Calculated properties

| crystal | space group | system | theory | remark | result | experiment |
|---|---|---|---|---|---|---|
| RbN3 | P4/mmm | at 4 GPa | DFT (PBEsol) | doubtful | hole conductivity effective mass (directional harmonic mean) 1.756 m_e | - |
| Cu | Fm-3m | +0.75% biaxial strain in the (001) plane | r2SCAN meta-GGA | - | mean atomic volume 11.5 Å³/atom | unstrained Cu (Fm-3m): volume = 11.49 Å³/atom (180 K, diffraction) |
| Ti2MnPtSb2 | R3m | - | r2SCAN meta-GGA | - | ρ 8.48 g/cm^3; ΔE vs. competing phases 8 meV/atom; cohesive energy E_c 4.53 eV/atom; DOS at the Fermi level 0.31 per eV per atom | - |
| AcO | Fm-3m | - | DFT (PBE) | - | total magnetic moment per atom 0.00 μB per atom | - |
| K9Mn2As2F7 | I4/mmm | - | r2SCAN meta-GGA | - | ρ 2.89 g/cm^3; ΔE vs. competing phases 51 meV/atom; cohesive energy E_c 3.51 eV/atom; DOS at the Fermi level 0.02 per eV per atom | - |
| FeCrF6 | R-3, no. 148 | start: HSE06 | G₀W₀@HSE06 | - | G₀W₀(HSE06) fundamental gap 6.00 eV; minimum spin-conserving direct band gap (HSE06+G0W0) 6.00 eV; spin splitting of the conduction band edge (HSE06+G0W0) 2.41 eV; valence band edge spin splitting (HSE06+G0W0) 1.67 eV | - |
| RbBiP2O7 | P1, no. 1 | - | r2SCAN meta-GGA | - | enthalpy of formation -2.21 eV/atom | - |
| Y2ZnO2Se2 | P4_2/nmc, no. 137 | temperature: 300 | Boltzmann equation in PET-MAD, on a structure that the potential relaxed and DFT didn't | - | ratio of coherences' conductivity κ_C to total lattice thermal conductivity at 300 K (Boltzmann equation, machine-learned force field) 4 %; relative contribution of four-phonon processes to the scattering of heat-carrying modes at 300 K, from the Boltzmann transport equation with a machine-learned potential 9 %; phonon MFP at 50% of cumulative κ_L at 300 K from the Boltzmann transport equation with an MLIP 12.6 nm | - |